Simulation summary

crystal  symmetry  case  experimental value  method  remark  cell volume per atom [A^3/atom]
Pt₂In  P6₃/mmc, #194  -  -  MS0  -  16.4
Co₃O₂F₄  P2₁, #4  -  -  r2SCAN meta-GGA  -  10.7
Mo3IrCuAl3  P3m1  -  -  r2SCAN+rVV10  -  15.5
zinc-blende gallium antimonide  F4̄3m, #216  -  -  r2SCAN meta-GGA  -  28.8
AgAlSiTe₄  I4̄, #82  -  -  PET-MAD-S 1.6+D3(BJ) (machine-learned potential)  -  30.1
TiIr  Amm2, #38  -  TiIr (P4/mmm): volume = 15.21 Å³/atom (diffraction)  r2SCAN meta-GGA  -  14.9
iron monoaluminide  Imma, #74  +2% isotropic strain within the (001) plane  unstrained FeAl (Pm-3m): volume = 12.32 Å³/atom (diffraction)  r2SCAN meta-GGA  -  13.1
RbV₄Cl₁₁  Pmma, #51  -  -  r2SCAN+U+rVV10  -  23.4
LiSmSe2  R-3m  -  -  r2SCAN meta-GGA  -  24.3
Tl₅Br₄I  C2/m, #12  -  -  PET-MAD-S 1.6 (machine-learned potential)  -  38.3
Y2Se3  R-3m  -  -  HSE06+D3  -  28.7
Zn₂TeS  P4̄m2, #115  -  -  r2SCAN+rVV10  -  23.4
LiPb₂GaCl₆  R3, #146  -  -  r2SCAN+rVV10  -  27.8
CTe2  R-3c  -  -  PET-OMAD-S+D3(BJ) (machine-learned potential)  -  22.5
Ti₂CuAg₃  P6̄m2, #187  -  -  HSE06 hybrid DFT  -  16.2
Rb₂LiUTe₄  P2/m, #10  -  -  r2SCAN+rVV10  -  36.0
Ag₇Zn₂Al₃  P2/m, #10  -  -  r2SCAN meta-GGA  -  16.6
NaBiCl₆  R3̄m, #166  -  -  WC  -  32.1
GaInAl2N4  C2/m  -  -  r2SCAN meta-GGA  -  9.7
KBi₂  C2/m, #12  -  -  r2SCAN+rVV10  -  38.2
Zr2Cu3Si  R-3m  -  -  PET-OMat-S (machine-learned potential)  -  15.1
Rb2HfBr4F2  C2/m  -  -  r2SCAN+rVV10  -  27.9
CuCo₃O₄  C2/m, #12  -  -  r2SCAN+U  -  9.7
CaLaLiSSe2  Cmcm  -  -  WC  -  23.9
Ag2Cu  I4/mmm  -  -  DFT (PBEsol)  -  14.9
H3SBr  R3m  -  -  r2SCAN+D3(BJ)  doubtful: it relaxed to a cell whose proportions differ from the given one's by over 8%  15.0
Ti₄MoAl₃  P4/mmm, #123  -  -  r2SCAN meta-GGA  -  16.0
Ti₃VW₂Rh₃Ga₃  Imm2, #44  -  -  r2SCAN meta-GGA  not the ground state  14.8
Sr₂Mg(BO₃)₂  C2/m, #12  -  volume = 11.35 Å³/atom (113 K, diffraction)  r2SCAN meta-GGA  -  11.3
Mg₅IrPd₄  P4/mmm, #123  -  -  DFT (PBEsol)  -  15.3
PtWTe4  R-3m  -  -  rev-vdW-DF2  -  26.4
orthorhombic germanium monosulfide  Pnma, #62  -  volume = 20.48 Å³/atom (diffraction)  r2SCAN+D4  -  21.0